3R-niobium disulfide, [11-20]–[0001] shear strain: +4.5% | optB86b-vdW | average DOS within approximately ±0.2 eV of the Fermi level: 0.930 states/eV per atom | avg. Fermi velocity vF: 2.276 10⁵ m/s | strain energy: 1.284 meV atom⁻¹ | shear stress: 0.474 GPa
Ag2GaAlTe4 (#82), Al vacancy (V_Al) | r2SCAN+rVV10 with HSE06 band edges (remark: further charges may be stable) | unpaired-electron count n_unp at a net charge of 0: 1 | unpaired-electron count n_unp at a net charge of -1: 2 | unpaired-electron count n_unp at a net charge of -2: 1 | unpaired-electron count n_unp at a net charge of -3: 0.00
CsCl-type cesium iodide, (100) face, top layer half a plane of I, then Cs | r2SCAN+rVV10 | γ_surf: 0.34 J/m^2
beryllium silicon nitride (BeSiN2) (#33) | DFT-HSE06 | formation energy from the elements: -1.31 eV/atom
Fm-3m SrO(100) on Pca21 ZrO2(100) | r2SCAN+rVV10 | work of separation per unit area: 1.31 J/m^2 | minimum interfacial distance: 2.18 angstrom | interfacial dipole energy: -3.01 eV
AlSnO(BO3) (Pnma), at 600 K | DFT-r2SCAN | lattice contribution to the thermal conductivity: 3.8 W m-1 K-1 | lattice contribution to thermal conductivity in the isotopically pure limit: 3.9 W m-1 K-1 | lattice thermal conductivity of a polycrystal with 100 nm grains: 3.0 W m-1 K-1 | phonon thermal diffusivity Dph: 1.2 mm²/s | volumetric specific heat at constant volume: 3.13 MJ/(m³ K) | heat-capacity-weighted anharmonic phonon linewidth as a percentage of frequency: 2.8
gadolinium titanate (Gd2Ti2O7) (#36) | DFT-r2SCAN | formation energy from the elements: -3.56 eV/atom [experiment: Gd2Ti2O7 (Fd-3m): formation enthalpy = -3823 kJ/mol (high-temperature oxide melt solution calorimetry)]
In4GaP5 (#82), under uniaxial strain of -3% in the [100] direction | DFT-HSE06 | lowest optical-branch frequency at the BZ center (negative for an imaginary mode): 81.49 cm⁻¹
Aurivillius-phase strontium bismuth tantalate (#36), n-type carriers | HSE06+SOC | thermopower S with 1e+18 carriers/cm³ at 900 K: -626 μV/K | thermopower S with 1e+19 carriers/cm³ at 900 K: -429 μV/K | thermopower S with 1e+20 carriers/cm³ at 900 K: -238 μV/K | thermopower S with 1e+21 carriers/cm³ at 900 K: -91 μV/K
ScCrTeO6 (#163), for T = 600 K | r2SCAN+U | 50% thermal conductivity accumulation frequency: 83 cm⁻¹ | 90% thermal conductivity accumulation frequency: 238 cm⁻¹
CaCoOS (#186), for T = 300 K | DFT-r2SCAN | phonon thermal conductivity along the a axis: 10 W m-1 K-1 | lattice contribution to the b-axis thermal conductivity: 10 W m-1 K-1 | lattice thermal conductivity κl in the c direction: 6.7 W m-1 K-1
Ba3Mg7Ga4 (#12) | DFT-r2SCAN | Ba 5p orbital occupancy per atom: 6.0 | occupied Ba 5p band centre relative to EF: -13.61 eV | Ga 4s orbital occupancy per atom: 1.7 | occupied Ga 4s band centre relative to EF: -5.88 eV | Ga 4p orbital occupancy per atom: 3.6 | occupied Ga 4p band centre relative to EF: -1.44 eV
Cd7Si8BiAs4P12 (#1) | r2SCANh | theoretical energy gap: 0.00 eV
Y2CoPdO6 (#14) | r2SCAN+U | site-averaged Co spin moment (incl. induced contributions): 3 μB
LaSi3N5 (#19), (010) face, top layer N, then Si, from the bulk band edges | DFT-HSE06 | surface ionization potential (IP): 5.88 eV
BaNd2MnS5 (#140) | DFT-r2SCAN | site-averaged Mn spin moment (incl. induced contributions): 4.96 μB